compound & space group & case & functional & remark & result & observed \\
\hline
KMo2(P2O7)2 & P-1, No. 2 & - & r2SCAN+U & - & CBM effective mass 7.50 m₀ & - \\
Y3RhAg2 & Cmmm, No. 65 & - & r2SCAN & - & real part of the relative permittivity at 633 nm -4.0; Im(ε) at 633 nm 7.5 & - \\
AsInO3 & Pna21, No. 33 & - & AM05 & doubtful & hole effective mass (harmonic mean over directions) 1.664 m₀ & - \\
Hf2Pd3Cu2 & C2/m & - & r2SCAN & - & mean imaginary dielectric constant ε₂ due to interband transitions at wavelengths of 800 to 2500 nm 27 & - \\
Hf3TaS6Se2 & C2/m & - & r2SCAN+D3(BJ) & - & lattice parameter a 11.96 angstrom; cell length b 7.159 angstrom; c-axis length 6.213 angstrom; ρ 6.657 g/cm3; mean nearest-neighbour distance 2.516 angstrom; conventional unit-cell parameter β 90.01 degrees & - \\
largely disordered Sc3Nb electrode on a-Al2O3, with 2 interfacial O atoms per nm² & - & - & r2SCAN & a learned potential made the glass & separated-electrode WF 3.159 eV; unrelaxed work of separation 4.529 J m⁻² & - \\
SrBiO2Br & Cmcm & Sn on Bi's site & r2SCAN with HSE06 band edges & - & E_ZPL (electron capture, initial charge 0) 2.17 eV; Franck–Condon shift for electron capture at charge 0 1.05 eV; mean phonon energy E_ph for capture of an electron by the 0 charge state 49 meV; lower bound on the electron–phonon coupling strength (Huang–Rhys S) for electron capture at defect charge 0 21.6; classical barrier height E_b for radiationless electron capture at defect charge 0 0.29 eV; emission maximum assuming radiative electron capture by a center of charge 0 1.11 eV & - \\
Sr2FeAl3O8 & P21 & - & r2SCAN+U & - & specific heat capacity at constant volume c_V (T = 298 K) 0.571 J/g·K & - \\
orthorhombic BaSi2 & Pnma, No. 62 & T/K = 300 & r2SCAN & - & ω at 50% κ_ph accumulation (100 nm grains) 38 cm^-1; ω at 90% κ_ph accumulation (100 nm grains) 86 cm^-1 & - \\
Hf4InC2Te & P-6m2, No. 187 & - & r2SCAN & - & maximum ρλ over the transport axes 108 ×10⁻¹⁶ Ω m² & - \\
SrY2S4 & Pnma, No. 62 & - & evGW0 & - & computed bandgap energy 3.6 eV & band gap 3.1 eV (orthorhombic) \\
Ag2Cr2O7 & C2/m, No. 12 & - & r2SCAN shifted to the HSE06 gap & - & computed absorption threshold measured from the band-gap energy 0.16 eV; direct absorption edge (α = 10 μm⁻¹) 2.19 eV; coefficient of direct absorption for 589 nm light 0.00 per μm; maximum theoretical PV efficiency for a 0.5-micrometer-thick absorber (direct absorption only) 18.0 % & - \\
beta-Si3N4 & - & O–C defect pair (O_{i}–C_{Si}) & HSE06 & C_Si–O_i(-4) can rearrange into a lower defect; some electrons of C_Si–O_i(-4) may be the host's own; C_Si–O_i(-4) may not be converged; C_Si–O_i can rearrange into a lower defect & trap level E_t − E_v (4-/2-) 5.29 eV; trap depth E_c − E_t (4-/2-) 0.48 eV & - \\
ScAl3C3(10-10) with a Nb(100) overlayer & - & - & r2SCAN+rVV10 & this method failed a lab check: work of separation & ideal work of separation 2.64 J m⁻² & - \\
Rh7Al & Fm-3m, No. 225 & -0.75% (001) biaxial strain & BEEF-vdW & - & density of states within about 0.2 eV of the Fermi energy 1.075 states/eV per atom; energy relative to the unstrained structure 1.938 meV atom⁻¹; ⟨σ_∥⟩ (tension positive) -2.704 GPa & - \\
β-ZrSi & Cmcm, No. 63 & (010) slab & r2SCAN & - & vacuum work function 4.5 eV & - \\
Ca5Si2As6 & Pbam & - & r2SCAN & - & C11 87.9 GPa; C12 45.1 GPa; C13 21.7 GPa; C22 80.6 GPa; C23 25.8 GPa; C33 119 GPa & - \\
Ge-III & - & - & r2SCAN & signs depend on the cell's orientation & electronic term of the EO tensor element r41 0.00 pm/V & - \\
natroxalate (Na2C2O4) & - & - & HSE06 & - & high-frequency dielectric constant 2.23; optical refractive index 1.49; birefringence 0.170; R (below E_g) 0.039; α_e 6.47 Å³ per formula unit & refractive index 1.524 (at 589 nm, middle principal value) \\
Sr2AgCu & R3m, No. 160 & - & r2SCAN & - & density of states within about 0.2 eV of the Fermi energy 0.567 states/eV per atom; directionally averaged bare plasma frequency 4.080 eV; basal-plane Drude plasma energy ħω_p 4.133 eV; ρ × λ (directional average) 19.37 10⁻¹⁶ Ω m²; (ρλ)_ab 18.64 10⁻¹⁶ Ω m² & - \\
AgAl2 & P-3m1 & - & r2SCAN & - & real part of the relative permittivity at 633 nm -27; Im(ε) at 633 nm 26 & - \\
Sr2Pd4Zn3Sn & P-4m2, No. 115 & - & r2SCAN & - & maximum ρλ over the transport axes 25.1 ×10⁻¹⁶ Ω m² & - \\
GaAl3N3P & Cm & - & PET-MAD-S 1.6 (machine-learned potential) & without LO-TO splitting & highest Γ-point phonon frequency 675 cm^-1 & - \\
chalcopyrite Ga0.5Al0.5N & - & conduction-band electrons & HSE06 with spin–orbit coupling & - & thermopower S with 1e+18 carriers/cm³ at 600 K -416 μV K⁻¹; thermopower S with 1e+19 carriers/cm³ at 600 K -226 μV K⁻¹; thermopower S with 1e+20 carriers/cm³ at 600 K -96 μV K⁻¹ & - \\
CsAgCo2Cl8 & P1 & - & HSE06 & - & largest magnitude of the magnetisation integrated over one Co-centred atomic sphere 2.91 μ_B; largest magnitude of the magnetisation integrated over one Cl-centred atomic sphere 0.17 μ_B & - \\
Hf3Si2 on Ga2AsSb(110) & - & - & r2SCAN with HSE06 band edges & this method failed a lab check: a barrier's change between two contacts on one III–V crystal; this method failed a lab check: a barrier's change between two nitrides or other such compounds on Si or Ge & barrier height Φ_Bn 0.0957 eV; barrier height Φ_Bp 0.316 eV & - \\
ZnTi(SO4)3 & R3c, No. 161 & - & r2SCAN & - & n(Zn 3d) per atom summed over filled states 10; occupied Zn 3d band centre relative to the VBM -3.46 eV; n(Ti 3d) per atom summed over filled states 2.0; occupied Ti 3d band centre relative to the VBM -4.23 eV; n(S 3p) per atom summed over filled states 1.2; occupied S 3p band centre relative to the VBM -6.28 eV & - \\
ErMoO4F & P21/c, No. 14 & F-site S & r2SCAN with HSE06 band edges & further charges may be stable & luminescence band width at 300 K for capture of a hole by the defect with charge -1 0.64 eV & - \\
cubic double perovskite Ba2MgWO6 & - & - & HSE06+D3 & - & high-frequency dielectric constant 4.08 & - \\
W2Rh3Pt3 & Pm, No. 6 & - & r2SCAN & - & compression modulus 306 GPa & - \\
Y3BiSb2 & Immm, No. 71 & - & r2SCAN+rVV10 & - & lightness in the CIE L*a*b* color space 69; colour parameter a* 0.00; CIE b* 1; C* (CIELAB color) 1 & - \\
Sc6MgAl3 & P21/m, No. 11 & - & r2SCAN & - & minimum Sc–Al interatomic distance 2.91 angstrom; minimum Sc–Mg interatomic distance 2.97 angstrom; minimum Sc–Sc interatomic distance 3.00 angstrom & - \\